MS-PBEl gives tetragonal WO3 (space group P4/nmm) ((100) biaxial strain, ε = -3.6%) (remark: doubtful: the cell's symmetry or starting geometry may have kept it from a lower structure) a volume per atom of 13.8 Å3/atom. Experiment gives unstrained WO3 (P4/nmm) a volume of 13.83 Å³/atom (diffraction).

r2SCAN+U+rVV10 gives MoS2Br12 (space group C2/m) a volume per atom of 36.0 Å3/atom.

DFT (PBEsol) predicts that BeAg2TiSe4 (space group I-4) (at 1 GPa) has a volume per atom of 22.2 Å3/atom.

r2SCAN+rVV10 predicts that BaGa2I6 (space group R3) has a volume per atom of 43.4 Å3/atom.